Simulation summary

DFT (r2SCAN) run on trigonal Ag1 Cu2 La3 (space group P-3m1, No. 164) finished: average Bader charge of La = 1.25 e, average Bader charge of Cu = -1.23 e, average Bader charge of Ag = -1.28 e
DFT-PBEsol run on monoclinic Cs1 Sc4 Se6 (space group P2/m, No. 10) finished: surface energy of the most stable facet and termination = 0.17 J/m2, work function Φ for the most stable facet and termination = 1.28 eV
DFT (r2SCAN) run on orthorhombic Rh2 Si3 Y2 (space group Cmcm, No. 63) finished: bulk modulus = 137 GPa
Boltzmann equation in r2SCAN run on Mg2HgZn2S5 (space group I-4m2) finished: Wigner coherence term as a fraction of the total lattice thermal conductivity at 300 K (r2SCAN, Boltzmann transport) = 5.00 %, mean phonon Γ/ω (r2SCAN, 300 K) = 3.1 %, directionally averaged lattice thermal conductivity κL at 300 K from the r2SCAN phonon BTE = 3.10 W m⁻¹ K⁻¹
DFT-PBEsol run on tetragonal Mg1 O3 Zn2 (space group I4/mmm, No. 139), at 3 GPa finished: calculated minimum direct band gap = 2.781 eV; vs measured: Mg1 O3 Zn2 (alloy, P63mc): band gap = 3.99 eV (film, optical transmission)
r2SCAN+rVV10 run on tetragonal Cl4 Rb2 S1 (space group I4/mmm, No. 139) finished: in-plane (ab) hole effective mass = 9.7 m_e
r2SCAN+rVV10 run on orthorhombic Cd1 Ce1 Fr1 Se3 (space group Cmcm, No. 63) finished: magnitude of the Ce spin magnetic moment with spin-orbit coupling = 1.01 μ_B
the filling of voids (a learned potential's choice of filling) run on orthorhombic Gd2 Hf1 O5 (space group Cmcm, No. 63), element: Cu finished: moles of Cu atoms taken up per mole of host formula units = 1
PET-MAD-S 1.6 (machine-learned potential) run on Hf2InN (space group P63/mmc), +2% biaxial strain in the (11-20) plane finished: lowest q = 0 optical phonon frequency ν_opt (minus sign if imaginary) = 40.95 1/cm
DFT (LDA) run on orthorhombic Ca2 N2 Pd1 Pt1 (space group Pmmm, No. 47) finished: volume = 15.8 Å³ per atom
DFT (r2SCAN) run on orthorhombic Mg1 Nb2 S4 (space group Pnnm, No. 58) finished: mean force-constant self-term for Mg = 89 N/m, mean force-constant self-term for Nb = 320 N/m, mean force-constant self-term for S = 181 N/m
DFT (r2SCAN) run on orthorhombic Au5 Mn1 Zn6 (space group Immm, No. 71) finished: electric field gradient Vzz at Mn = 2.76 ×10²¹ V/m², manganese electric field gradient (EFG) asymmetry parameter = 0.73, magnitude of CQ(Mn) = 22.0 MHz, highest pure quadrupole resonance frequency of manganese = 6.09 MHz
hybrid DFT (HSE06) run on monoclinic Cr1 Nb1 O6 Sr2 (space group C2/m, No. 12) finished: calculated Eg (direct) = 3.71 eV
r2SCAN+U run on monoclinic Ba2 Mo3 O10 (space group C2/m, No. 12) finished: average Bader charge of Ba = 1.67 e, average Bader charge of Mo = 2.71 e, average Bader charge of O = -1.15 e
DFT (r2SCAN) run on MgAlF6 (space group Fm-3m) finished: on-site magnetic moment m_F = 0.16 μ_B
DFT (r2SCAN) run on triclinic Mg1 O3 Ti1 (space group P-1, No. 2), absolute temperature 300 K finished: third-order force as a percentage of the second-order force for classical thermal displacements = 15, percentage contribution of four-phonon processes to the scattering of heat-carrying phonons = 7, off-diagonal contribution to lattice thermal conductivity in percent = 3
DFT (r2SCAN) run on monoclinic Al2 O7 Si1 Sr2 (space group P21, No. 4) finished: Kurtz–Perry effective second-harmonic generation coefficient dKP = 0.21 pm/V, max. d_SHG (all polarizations parallel) = 0.34 pm/V, Miller coefficient = 0.037 pm/V
DFT (r2SCAN) run on NbS (space group I41md) finished: occupation n_4d per Nb atom = 4.4, DOS-weighted average of E − EF over occupied Nb 4d states = -3.66 eV, occupation n_3p per S atom = 4.3, DOS-weighted average of E − EF over occupied S 3p states = -6.36 eV
DFT (r2SCAN) run on Ti4SnC2P (space group P-6m2), 119Sn Mössbauer spectrum finished: Sn Mössbauer isomer shift with respect to CaSnO3 or SnO2 = 2.04 mm/s, Mössbauer quadrupole splitting of tin = 2.54 mm/s, electric field gradient Vzz at Sn = -30.7 ×10²¹ V/m², tin electric field gradient (EFG) asymmetry parameter = 0.00
EAM (force field) run on Fe2Co2Ni3Pd3 (space group Pm), 1 + 1 superlattice finished: VRH shear modulus G = 40.99 GPa, Young's modulus (Voigt–Reuss–Hill average) = 113.4 GPa, VRH Poisson's ratio = 0.383, polycrystalline longitudinal elastic wave velocity vl = 4.726 km/s, polycrystalline transverse sound velocity = 2.057 km/s, Debye temperature from elastic wave velocities = 298.6 K
Meep, on r2SCAN with the gap of G0W0 from r2SCAN run on WO3 (space group R-3c), gap: G0W0, wavelength: 248, period: 100, width: 30, height: 150 finished: extinction ratio of the wire-grid polariser at a wavelength of 248 nm = 33.5 dB, WGP transmission T (λ = 248 nm) = 44 %
hybrid DFT (HSE06) run on cubic B1 Li1 Si1 (space group F-43m, No. 216) finished: calculated electronic band gap = 0.68 eV
a model fitted to full electron-phonon transport (PBEsol, on bands fitted to HSE06's, with spin-orbit coupling) run on Al4C2SeS (space group I-4) (remark: not converged) finished: optimised power factor S²σ for hole doping (directional mean, model calibrated on full matrix elements) = 20 μW/(cm K²)
DFT-PBEsol run on cubic Cr1 Mn2 Ni1 (space group Fm-3m, No. 225) (remark: doubtful) finished: magnetic moment = 1.02 μ_B/atom
r2SCAN+rVV10 with HSE06 band edges run on tetragonal Ag1 Cu2 Se4 Ta1 (space group P-42m, No. 111), substitutional Sr impurity at the Ag site (Sr_{Ag}) finished: ZPL (h⁺ capture at q = 0) = 1.82 eV, reorganization energy for hole capture by the q = 0 defect = 0.12 eV, avg. phonon energy (h⁺ capture at q = 0) = 23 meV, lower bound on the Huang–Rhys factor S for hole capture in charge state 0 = 5.2, classical barrier ΔEb for non-radiative hole capture in the 0 charge state = 6.06 eV, luminescence peak if a centre of charge 0 captures a hole radiatively = 1.70 eV
DFT (r2SCAN) run on tetragonal Ge1 Nb4 Zn1 (space group P4/mcc, No. 124) finished: unscreened Drude plasma frequency ħω_p = 3.51 eV, minimum Drude plasma frequency over polarization directions = 3.18 eV, lowest plasmon frequency = 18.98 eV, percentage of solar radiation absorbed by an opaque slab = 41 %, T_vis of a 10 nm film = 18 %, hyperbolic bandwidth = 0.00 eV
hybrid DFT (HSE06) run on (100)-oriented orthorhombic ordered Ga0.5Al0.5Sb surface (space group Pmn21, No. 31), t_film = 13.0 Å finished: surface energy = 0.51 J/m2
HSEsol run on trigonal Cu2 Ga2 Sc1 Y1 (space group P-3m1, No. 164), at 9 GPa finished: lowest q = 0 optical phonon frequency ν_opt (minus sign if imaginary) = 102.8 1/cm
r2SCAN+rVV10 run on monoclinic Np1 Pb2 Se6 Tl3 (space group C2/m, No. 12) finished: splitting between the top valence band and the next same-spin band = 0.00 eV
DFT (LDA) run on Pb7SeTe6 (space group P-1), neutral Pb vacancy (site 1 of 4), 28-atom cell, from the pure elements (remark: doubtful: it includes the strain energy of another functional's geometry) finished: defect formation enthalpy ΔHf = 2.13 eV
r2SCAN+rVV10 run on C6H6O4 (space group P21/m), (10-2) surface, ending in half a plane of H over H (out of CH), C (out of C2O), O (out of H2O), O (out of C2H2O), C2H2 (out of C2H2O), 2 H (out of H2O), CO (out of C2O), C (out of CH), CO, half a plane of H and CO, from the bulk band edges finished: conduction band minimum below the vacuum level = 2.71 eV
r2SCAN+rVV10 run on orthorhombic Cs2 S4 W1 (space group Pnma, No. 62) finished: crystal density = 4.16 g/cm3, E_compound − E_competing phases = -134 meV atom⁻¹, crystal binding energy relative to isolated atoms = 4.40 eV atom⁻¹